Task: estimate the r2SCAN+rVV10 result for BaAgP (No. 194).
Answer: electron mass (in the ab plane) 0.43 m_e and electron mass (along c) 0.92 m_e

Q: What does PET-MAD-S 1.6 (machine-learned potential) give for TaIr₂Cu (No. 139) (+0.8% isotropic strain within the (001) plane) (remark: without LO-TO splitting)?
A: The highest zone-center phonon frequency is 185 cm⁻¹.

Task: estimate the r2SCAN+rVV10 result for Cs2TcIBr5 (I4mm).
Answer: net magnetic moment 0.0 μB per atom

Q: What does r2SCAN+rVV10 give for BiNiSe (No. 198)?
A: The volume is 20 Å³ per atom.

Task: estimate the r2SCAN result for La3ThN4 (Cmmm).
Answer: reflectance (450 nm) 20 %, reflectance (550 nm) 20 %, reflectance (633 nm) 17 % and reflectance (650 nm) 16 %

Task: estimate the r2SCAN result for Ag₆Al (No. 148).
Answer: nearest neighbours (Ag–Ag) 2.82 Å and nearest neighbours (Ag–Al) 2.86 Å

Task: estimate the r2SCAN result for MgSiP₂ (magnesium silicon phosphide) (No. 33).
Answer: rms displacement along one axis at 0 K (Mg) 0.060 Å, rms displacement along one axis at 0 K (Si) 0.049 Å and rms displacement along one axis at 0 K (P) 0.050 Å

Q: What does DD-RSH-CAM give for CClP (I4mm)?
A: The calculated smallest direct gap is 6.797 eV.

Task: estimate the r2SCAN+rVV10 result for BiHgCl₃ (No. 2).
Answer: band centre from the valence band top (filled shells, Cl 3p) -2.86 eV

Task: estimate the r2SCAN result for Fe₇Ni₂(101̄0) (No. 164).
Answer: work function 4.3 eV

Task: estimate the PBEsol result for InAl6Sb3As4 (C2/m) (remark: without LO-TO splitting).
Answer: highest zone-center phonon frequency 274 cm⁻¹

Q: What does r2SCAN give for Mg₂Pd₅ (No. 15)?
A: The bulk modulus is 134 GPa.

Q: What does WC give for LaPt2Zn3 (P6/mmm) (remark: doubtful)?
A: The density of states within about 0.2 eV of the Fermi level is 0.433 states/eV per atom.

Q: What does r2SCAN give for ZnAlON (Pca21) (at 300 K)?
A: The cubic forces at classical thermal displacements percent of harmonic is 15, the four phonon percent of heat carrying phonons scattering is 5 and the tunnelling percent of conductivity is 1.

Q: What does r2SCAN with HSE06 band edges give for N on O's site in normal spinel Mg2TiO4 (Fd-3m) (in the growth that favours it most)?
A: The formation energy with Fermi level in mid gap is 2.53 eV.

Q: What does r2SCAN give for La3Pt4 (R-3)?
A: The rms displacement along one axis at 298 K (La) is 0.103 Å and the rms displacement along one axis at 298 K (Pt) is 0.116 Å.

Task: estimate the PBEsol result for HfIrCu (Cmcm) (-1.6% biaxial strain in the (010) plane).
Answer: lowest optical phonon at the zone centre (negative if imaginary) 84.71 cm⁻¹

Task: estimate the r2SCAN+U result for KTP-type KCr(PO₄)F.
Answer: electron mass (along a) 2.8 m_e, electron mass (along c) 5.7 m_e and electron mass (along b) 39 m_e

Task: estimate the r2SCAN result for NaCuTiSe₃ (No. 11).
Answer: energy above hull 0.0 meV/atom, cohesive energy 3.96 eV/atom and density 4.91 g/cm³

Q: What does r2SCAN give for Ca₂B₆O₁₁ (dicalcium hexaborate) (No. 14)?
A: The mean Bader charge (Ca) is 1.66 e, the mean Bader charge (B) is 2.43 e and the mean Bader charge (O) is -1.63 e.

Task: estimate the LDA result for diamond cubic tin.
Answer: density of states within about 0.4 eV of the Fermi level 0.053 states/eV per atom

Task: estimate the r2SCAN result for LaNiPtAl5 (Imm2).
Answer: quadrupole coupling size (Ni) 5.35 MHz and highest NQR line (Ni) 2.91 MHz

Task: estimate the HSE06 result for the complex formed by a zinc-on-aluminum substitution and a beryllium-on-aluminum substitution (Zn_Al–Be_Al) in wurtzite aluminum nitride (No. 186).
Answer: transition level above valence band (+1/0) 0.13 eV, transition level below conduction band (+1/0) 5.46 eV, transition level above valence band (0/-1) 0.85 eV, transition level below conduction band (0/-1) 4.75 eV, transition level above valence band (-1/-2) 1.76 eV and transition level below conduction band (-1/-2) 3.84 eV

Task: estimate the r2SCAN+U result for Mg2FeNbO6 (R3).
Answer: electrons per atom (filled shells, Fe 3d) 5.6, band centre from the valence band top (filled shells, Fe 3d) -5.47 eV, electrons per atom (filled shells, Nb 4d) 2.5, band centre from the valence band top (filled shells, Nb 4d) -3.92 eV, electrons per atom (filled shells, O 2p) 5.2 and band centre from the valence band top (filled shells, O 2p) -2.41 eV

Task: estimate the r2SCAN+rVV10 result for Ag₄IBrCl₂ (No. 82).
Answer: field gradient Vzz (Ag) -1.67 ×10²¹ V/m², field gradient's asymmetry (Ag) 0.28, field gradient Vzz (I) 1.42 ×10²¹ V/m², field gradient's asymmetry (I) 0.00, quadrupole coupling size (I) 23.6 MHz and highest NQR line (I) 7.07 MHz

Q: What does r2SCAN give for NiZn₄(110) (No. 87) (Zn-terminated, with Zn and Ni beneath)?
A: The surface energy is 1.3 J/m².

Q: What does r2SCAN give for BaSi (barium monosilicide) (No. 63)?
A: The volume is 32 Å³ per atom.
In experiments on BaSi (Cmcm), the volume is 30.97 Å³/atom (diffraction).

Q: What does r2SCAN give for Ti₅Ru₂O₂ (No. 139)?
A: The net magnetic moment is 0.0 μB per atom.

Q: What does HSE06 give for NiVSe4 (Cm)?
A: The calculated band gap is 0.0 eV.

Q: What does r2SCAN give for Li₂NbO₂N (No. 15)?
A: The hole mass (at 2° from [101]) is 0.33 m_e, the hole mass (along b) is 1.6 m_e and the hole mass (at 3° from [10−1]) is 5.7 m_e.

Task: estimate the r2SCAN result for Cd substituting for Al (site 1 of 2) in InGa3Al2P6 (Pmm2) (1 in 4).
Answer: calculated widest gap near the Fermi level 1.509 eV and calculated gap between filled and empty levels 0.000 eV

Task: estimate the r2SCAN+U result for K₂Cu(SO₄)Cl₂ (No. 62).
Answer: magnetisation 0.061 T